Calculated properties

[r²SCAN] Li2CN2 (space group I4/mmm) (remark: without LO-TO splitting): highest optical phonon frequency at Γ = 2058 cm^-1 [experiment: highest zone-centre phonon 2035 cm⁻¹ (powder, diffuse-reflectance FTIR)]
[r2SCAN+rVV10] Au4Sr3Sb4 (space group Immm): intraband plasma frequency = 3.34 eV, RMS Fermi velocity = 6.41 ×10⁵ m/s, ρ_0λ product = 33.0 ×10⁻¹⁶ Ω m², ħω_p,min = 1.49 eV, maximum plasma frequency = 4.29 eV, product of bulk resistivity and mean free path (ρ_0λ) along the optimal axis = 20.2 ×10⁻¹⁶ Ω m²
[r²SCAN] Hg2MnHf3 (space group P4/nmm): highest magnetic moment on any atom = 3.65 μ_B, magnetic polarization J = 0.00 T, absolute spin polarisation at the Fermi level = 0.00 %, energy gain of the FM state over the most stable alternative spin configuration = -91 meV per magnetic atom
[RPBE] WRu2Os (space group Pmmn) (remark: −0.80 eV on another face): E_ads(O) from RPBE = -0.57 eV